Computed values

formula & symmetry & case & measured & theory & bulk modulus [GPa] \\
\hline
Sc2Ir3PdSi4 & No. 115 & keeping the La2Ir3PdSi4 lattice & - & GGA-PBEsol & 108 \\
MgTi2O4 & No. 88 & - & - & r²SCAN+U & 163 \\
CuInSb & No. 69 & - & - & GGA-PBEsol & 74 \\
Y3AsOS2 & No. 12 & - & - & MACE-MPA-0 (machine-learned potential) & 66 \\
Ca2WN3 & No. 2 & - & - & r²SCAN & 92 \\
barium hexafluorostannate (BaSnF6) & No. 148 & - & - & r²SCAN+rVV10 & 50 \\
RbH3P2O6 & No. 2 & - & - & r²SCAN & 21 \\
CsCuSe & No. 63 & - & - & GGA-PBEsol & 16 \\
LiTaSiO5 & No. 14 & - & - & r²SCAN & 135 \\
CsLaP4O12 & P21 & - & - & r²SCAN & 46 \\
La7BiSb2N2 & No. 139 & - & - & GGA-PBEsol & 68 \\
SrScZrPt2 & No. 119 & - & - & r²SCAN & 95 \\
Ba6Sr21O26 & No. 107 & - & - & r²SCAN & 82 \\
KCeTe2 & No. 166 & - & - & r²SCAN+rVV10 & 29 \\
LaYNi2B2N2 & No. 99 & - & - & r²SCAN & 173 \\
TiNi4Ge & No. 12 & - & - & r²SCAN & 202 \\
VMo2Si2 & No. 127 & - & - & r²SCAN & 210 \\
Ti2GaO & No. 194 & - & - & GGA-PBEsol & 171 \\
rocksalt rubidium bromide & No. 225 & - & bulk modulus = 13.4 GPa (single crystal, 300 K, derived from single-crystal elastic constants) & revTPSS & 12 \\
SbBO3 & No. 9 & - & - & r²SCAN+rVV10 & 35 \\
zinc orthosilicate (Zn2SiO4) & No. 121 & - & - & GGA-PBEsol & 108 \\
cotunnite-type PbBr2 & Pnma & - & - & r²SCAN+rVV10 & 27 \\
A15 Nb3Ga & - & - & bulk modulus = 198 GPa (powder) & r²SCAN & 172 \\
Mg2Zr2Ag & No. 139 & - & - & r²SCAN & 70 \\